Tables give the electron affinity of Re as 5.8 kJ/mol.

Os's electron affinity is 104 kJ/mol.

Ir's electron affinity is 151 kJ/mol.

For Pt, the electron affinity is 205 kJ/mol.

In the gas phase, Au has an electron affinity of 223 kJ/mol as a free atom.

What is the electron affinity of Hg? It is zero or negative, since the atom doesn't bind an extra electron.

The element Tl has an electron affinity of 31 kJ/mol.

The measured electron affinity of Pb is 34 kJ/mol.

The element Bi has an electron affinity of 91 kJ/mol.

The electron affinity of the At atom is 233 kJ/mol.